Within DFT-HSE06, tetragonal Ba2PtO4 (space group I4/mmm) is found to have a computed band gap of 0.00 eV. Within DFT-HSE06, Mg7(HPO4)4(PO4)2 (space group P-1) is found to have a computed band gap of 7.23 eV. TlSeO2F (space group P21/m) was studied in DFT-HSE06, where its computed band gap equals 3.75 eV. Within DFT-HSE06, Al2AsP (space group P-4m2) is found to have a computed band gap of 1.90 eV. Within rMS-RPBEl, orthorhombic PtAl3 (space group Cmcm) is found to have a computed band gap of 0.00 eV. HgIn4P4S (space group R3m) was studied in r2SCAN+rVV10, where its computed band gap equals 0.77 eV. Cs2AgSbCl6 double perovskite was studied in GW (G₀W₀@r2SCAN), where its computed band gap equals 2.70 eV. ZnSO4 (space group Cmcm) was studied in DFT-HSE06, where its computed band gap equals 5.89 eV. BaGa3Al4 (space group P4/mmm) was studied in vdW-DF-cx, where its computed band gap equals 0.00 eV. Within DFT-HSE06, orthorhombic AgInNpS4 (space group Imma) is found to have a computed band gap of 1.98 eV. Within DFT-HSE06, hexagonal AlB2N3 (space group P63mc) ((0001)-plane biaxial strain: -1.5%, cell clamped out of plane) is found to have a computed band gap of 5.02 eV. Heusler NbCo2Al ((001)-plane biaxial strain: +1.6%, cell clamped out of plane) was studied in PBEsol+DMFT, where its computed band gap equals 0.00 eV. orthorhombic BaAlInPo4 (space group I222) was studied in WC, where its computed band gap equals 0.63 eV. Within v2-sregTM, orthorhombic Co2RhNi3Cd6 (space group Immm) is found to have a computed band gap of 0.00 eV. Within HISS, tetragonal AuCuGa2Te4 (space group I-42m) is found to have a computed band gap of 0.70 eV. Within DFT-PBEsol, Hf3N4 (space group Fd-3m) is found to have a computed band gap of 0.78 eV. Measurements on Hf3N4 (I-43d) find a band gap of 2.05 eV (soft X-ray absorption and emission spectroscopy). triclinic C18H20Cd2N10O12 (space group P-1) was studied in DFT-HSE06, where its computed band gap equals 4.13 eV. Within rVV10, trigonal Ag8CuSn3 (space group P3m1) (under an applied pressure of 2 GPa) is found to have a computed band gap of 0.00 eV. Within DFT-HSE06, orthorhombic Cs2Ag2PaTe4 (space group C222) is found to have a computed band gap of 2.41 eV. Within PBEsol with ACBN0's U's, CsCl-type CsBr (space group Pm-3m) (at the r2SCAN+rVV10 geometry) is found to have a computed band gap of 6.23 eV. As measured, it has a band gap of 7.3 eV (CsCl type, mostly low-temperature values). Within HSE12s, tetragonal MgZn3Zr4Rh4 (space group I4mm) (under uniaxial strain of -0.8% in the [001] direction) is found to have a computed band gap of 0.00 eV. monoclinic GeTe2O8 (space group C2/m) was studied in DFT-HSE06, where its computed band gap equals 2.52 eV. Within r2SCAN+U, trigonal Ba2Ti2F11 (space group P3221) is found to have a computed band gap of 0.23 eV. Within B3LYP, triclinic ZnTlAlSe3Te (space group P1) (-1.5% isotropic strain within the (001) plane) is found to have a computed band gap of 1.53 eV. Within HSE12s, tetragonal Fe4Ge(110) surface (space group I4/m) (13.1 Å thick) is found to have a computed band gap of 0.00 eV. triclinic AgCuNp2O8 (space group P-1) was studied in DFT-HSE06, where its computed band gap equals 1.86 eV. Within DFT-HSE06, the (100) surface of LaBi2Sb2 (space group Cmcm) (9.0 Å film) is found to have a computed band gap of 0.00 eV. K9Y3Si12O32F2 (space group P-1) was studied in DFT-HSE06, where its computed band gap equals 6.48 eV. monoclinic SrTi3O7 (space group P21/m) (under uniaxial strain of +2% in the [100] direction) was studied in DFT-PBEsol, where its computed band gap equals 2.46 eV. A (110) film of Y4AgAl3 (about 10 Å thick, with In for the outermost Al) was studied in DFT-PBEsol, where its computed band gap equals 0.00 eV. rock-salt InAs (space group Fm-3m) (lattice parameters set to InP values) was studied in MS0, where its computed band gap equals 0.00 eV. Experiment gives unstrained InAs (phase not stated) a band gap of 0.36 eV (300 K, thermal band gap). monoclinic Co3Ni4Ir (space group C2/m) was studied in DFT-HSE06, where its computed band gap equals 0.00 eV.